Simulation summary

With r2SCAN meta-GGA, we obtain for UV4P2 [P42/mnm, No. 136] a density of 8.07 g/cm³, an energy above competing phases of 32 meV/atom, a cohesive energy of 5.20 eV/atom and a states at Fermi level of 0.71 per eV per atom.

With r2SCAN+rVV10, we obtain for KAuSe [Cmcm, No. 63] a formation energy of -0.8 eV per atom.

With PBE+D3, we obtain for K2S [Fm-3m] (at 2 GPa) a calculated smallest direct gap of 2.993 eV.

Calculations on K2AgCuF6 [P4/mbm, No. 127] with r2SCAN meta-GGA yield a magnetic moment of 0.0 μB per atom.

With DFT (PBEsol), we obtain for T2-MgAl2C2 (+1.6% (11-20) biaxial strain) a lattice constant a of 3.410 Å, a lattice constant c of 5.865 Å, a density of 2.909 g/cm³, a mean distance to the nearest neighbour of 2.109 Å, a shortest distance from C to its first shell of neighbours of 2.009 Å and a longest distance from C to its first shell of neighbours of 2.220 Å. When unstrained MgAl2C2 (P-3m1) is measured, a = 3.377, c = 5.807 Å (single crystal, single-crystal X-ray diffraction).

With an optimally tuned hybrid (PBE-based), we obtain for Li2GeWO6 [R3, No. 146] a tuned share of exact exchange at short range of 26.2 % and a spread of the Wannier function that it's tuned on of 1.03 Å².

Calculations on Mg3CuAu2Al3 [P-62m, No. 189] with r2SCAN meta-GGA yield a density of 6.67 g/cm³, a cohesive energy of 3.35 eV/atom and a states at Fermi level of 0.32 per eV per atom.

With VASP (PBEsol with hybrid band edges), we obtain for 4H-SiC, doped with 10^19.6 cm⁻³ Al, grown at 2200 °C with anion share 1 a log10 of the holes per cm³ of 17.19, an acceptor level of 0.354 eV and a supersaturation of -0.620 eV.

With r2SCAN+U fit to orders, we obtain for Ac2NiMnO6 [Fm-3m, No. 225] a magnon bandwidth by the fit to orders of 258 meV, a Curie-Weiss temperature by the fit to orders of 488 K and a spin-wave stiffness by the fit to orders of 184 meV Å².

With r2SCAN meta-GGA, we obtain for BeGaAlO4 [R3m, No. 160] a magnetic moment of 0.0 μB per atom.

Calculations on LiCuBeGe [F-43m, No. 216] with r2SCAN meta-GGA yield a density of 5.32 g/cm³, an energy above competing phases of 235 meV/atom, a cohesive energy of 3.29 eV/atom and a states at Fermi level of 0.11 per eV per atom.

With rev-vdW-DF2, we obtain for an ultrathin sheet of ZrSnS4 [P2/m, No. 10] (N = 2 layers) a cleavage energy of 0.3 J/m².

Calculations on BaCu2SnSe4 [Ama2] with r2SCAN meta-GGA yield a volume of 27 Å³ per atom. Measurements on it find a volume of 26.37 Å³/atom (298 K, diffraction).

Calculations on Li5BiO5 [C2/m, No. 12] with HSE06 hybrid DFT yield a calculated band gap of 3.2 eV.

With r2SCAN+U, we obtain for tetragonal RbCrF3 perovskite [I4/mcm, No. 140] a density of 4.21 g/cm³.

With r2SCAN with independent particles and HSE06's gap, where absorption reaches 1 per μm, we obtain for chalcopyrite AgAlS2 a photon energy at which absorption reaches 1 per μm of 3.35 eV.